Computed values

DFT (r2SCAN) run on Ti6Fe5Ir (space group Cmmm) finished: bandgap calculated with spin–orbit coupling (SOC) = 0.00 eV
r2SCAN+U run on titanium dioxide (space group Imma) finished: heat of formation = -3.22 eV per atom; vs experiment: TiO2 (phase not stated): formation enthalpy -939.7 kJ/mol (298.15 K)
HISS run on Hg5S4Te (space group I-4m2) finished: V/N = 27.1 Å^3/atom
r2SCAN+rVV10 run on Rb2AgAu3I8 (space group C2/c) finished: electron effective mass along a direction 20° from [101] = 0.34 m_e, electron effective mass along a direction 5° from [10−1] = 1.9 m_e, electron m* (∥ b) = 4.2 m_e
DFT (r2SCAN) run on Co5Pt6Cu (space group Cmmm) finished: heat of formation = -0.14 eV per atom
r2SCAN+U and HSE06 run on SrV4O10 (space group Cm) finished: C46 = 2.7 GPa
r2SCAN+rVV10 run on Y3Co2Te2 (space group P-3m1) finished: V/N = 24.2 Å^3/atom
DFT (r2SCAN) run on Pr2Co2Al (space group C2/c) finished: ε_2^inter(3 eV) = 13, ε_2^inter(5 eV) = 6.5
DFT (r2SCAN) run on Cr4RhPd (space group F-43m) finished: C11 = 199 GPa, C12 = 77.8 GPa, C44 = 69.3 GPa
revPBE+D3 run on Gd2CuO4 (space group I4/mmm) finished: V/N = 12.7 Å^3/atom; vs experiment: volume 12.85 Å³/atom (diffraction)
DFT (r2SCAN) run on CaSnTeO6 (space group P-31c), (10-12) surface, ending in 2 O over O finished: filled surface-state level above E_v = 1.23 eV, empty surface state depth below E_C = 0.30 eV, direction-averaged surface stress (tensile positive) = 0.9 N/m
r2SCAN+rVV10 run on Ba2ScSb2 (space group Ibam) finished: ⟨V_Bader⟩(Ba) = 32.3 Å³, ⟨V_Bader⟩(Sc) = 14.2 Å³, ⟨V_Bader⟩(Sb) = 56.0 Å³
r2SCAN with HSE06's shift run on amorphous Si0.56H0.44 (ρ = 2.072 g/cm³) (remark: a learned potential made the glass; this method failed a lab check: refractive index) finished: real part of the refractive index at 633 nm = 3.311
r2SCAN+SOC run on osmium disilicide (space group C2/m), electrons (remark: The undoped crystal's own electrons and holes change the coefficient by 10 μV/K or more up to 10²⁰ per cm³ at 300 K, up to 10²⁰ at 600 K and up to 10²¹ at 900 K, and the second set's often at heavier doping and lower temperature too. Those values, of which some even have their sign reversed, hang on the overlap, and on giving electrons and holes the same relaxation time. HSE06 gives these bands a gap of 0.24 eV) finished: Seebeck coefficient (1e+18 cm⁻³ doping, 600 K) = 42 μV K⁻¹, Seebeck coefficient (1e+19 cm⁻³ doping, 600 K) = 41 μV K⁻¹, Seebeck coefficient (1e+20 cm⁻³ doping, 600 K) = 24 μV K⁻¹, Seebeck coefficient (1e+21 cm⁻³ doping, 600 K) = -62 μV K⁻¹
r2SCAN+U shifted to the HSE06 gap run on CoAl2TeO8 (space group Cmmm) finished: n_∞ = 2.28, electronic dielectric constant = 5.21, index of refraction n for 589 nm light = 2.69, birefringence in the long-wavelength limit = 0.496, optical anisotropy Δn (589 nm) = 1.231, photon energy hν at the 1 per micron onset of direct absorption = 2.35 eV
DFT (r2SCAN) run on Eu2YbSbO6 (space group P2_1/c) finished: V/N = 13.8 Å^3/atom
r2SCAN with HSE06 band edges run on Ba2SrWO6 (space group C2/m), La on Sr's site (remark: further charges may be stable) finished: unpaired electron number in the q = +1 state = 0.00, unpaired electron number in the q = 0 state = 1
DFT (r2SCAN) run on Ti3NiAl2N (space group Fd-3m) finished: averaged Ti self-IFC = 190 N/m, averaged Ni self-IFC = 155 N/m, averaged Al self-IFC = 187 N/m, averaged N self-IFC = 209 N/m
r2SCAN with the gap of HSE06, with independent particles run on thortveitite-type cadmium pyroarsenate finished: largest principal static electronic refractive index n(0) = 1.80, single-oscillator energy E_0 = 10.0 eV
DFT (r2SCAN) run on Cs2Ga3 (space group I4/mmm), (101) surface, 5.8 Å film finished: surface energy per unit area = 0.15 J/m^2
MACE-MPA-0 (machine-learned potential) run on B2 ruthenium aluminide (space group Pm-3m), (110) in-plane biaxial strain of -1.6% finished: V/N = 13.3 Å^3/atom; vs experiment: unstrained RuAl (Pm-3m): volume 13.39 Å³/atom (diffraction)
DFT (r2SCAN) run on RbLiU2S5 (space group I4/mcm) finished: spacing between the uppermost valence band and the next one of like spin = 0.08 eV
DFT (r2SCAN) run on WCo (space group P4/mmm) finished: K_0 = 305 GPa
r2SCAN+rVV10 run on hydrogen chloride (space group Cmc2_1) finished: ⟨V_Bader⟩(H) = 3.9 Å³, ⟨V_Bader⟩(Cl) = 32.1 Å³
HSE06+SOC run on junction between In0.625Ga0.375As0.1875P0.8125 and In0.25Al0.75As0.875P0.125 grown on InP(001) finished: E_c(second layer) - E_c(first layer) = 0.425 eV, E_v(first layer) - E_v(second layer) = 0.0900 eV, calculated band gap of the first layer = 1.19 eV, calculated band gap of the second layer = 1.71 eV
DFT (LDA) run on rock-salt strontium oxide, (001) in-plane biaxial strain of +0.8% finished: elastic strain energy = 1.295 meV atom⁻¹, average in-plane normal stress (+ tensile, − compressive) = 1.794 GPa
DFT (r2SCAN) run on LiTlZnSe2 (space group C2/m) finished: number of 6s electrons per thallium atom in filled states = 1.9, normalized first moment of the occupied Tl 6s projected density of states about the VBM = -4.57 eV, number of 6p electrons per thallium atom in filled states = 1.0, number of 3d electrons per zinc atom in filled states = 10, normalized first moment of the occupied Zn 3d projected density of states about the VBM = -6.58 eV, number of 4p electrons per selenium atom in filled states = 5.1
DFT (r2SCAN) run on Mg2Zr2Zn15 (space group R-3m) finished: ε_2^inter(3 eV) = 26, ε_2^inter(5 eV) = 6.4
DD-RSH-CAM run on Ba4Nb2TeO12 (space group R3m), Ti atom occupying a Nb lattice site, Wyckoff site 3a, x = 0, y = 0, z = 0.29 (remark: further charges may be stable) finished: charge-state transition level (-/+) referenced to the VBM = 1.68 eV, charge-state transition level (-/+) under the CBM = 3.98 eV
hybrid DFT (HSE06) run on monoclinic hafnium oxide, Ba–In defect pair (Ba_Hf–In_Hf) (remark: the host may rearrange around Ba_Hf–In_Hf(-1)) finished: metastable charge-state transition level (2-/-) referenced to the VBM = 2.09 eV, metastable charge-state transition level (2-/-) under the CBM = 3.59 eV
DFT (r2SCAN) run on Sc2RhPt9 (space group P4/mmm) finished: K_0 = 229 GPa
r2SCAN-L run on Y6Mg2AlIn3 (space group I4mm), lattice parameters set to Y6Zn2AlIn3 values finished: mean density of states in a window of roughly ±0.4 eV centred on E_F = 0.616 states/eV per atom